Crystal	Space group	Theory	Remark	Highest Γ-point phonon frequency [cm^-1]	measured
Sb<sub>2</sub>WO<sub>6</sub>	C2/m	PET-OMat-S (machine-learned potential)	without LO-TO splitting	883	Sb2WO6 (P-1): highest zone-centre phonon = 884 cm⁻¹ (nanostructure, 295 K, Raman)
CsVN<sub>2</sub>	Fd-3m	PET-OMAD-S (machine-learned potential)	without LO-TO splitting	1037	-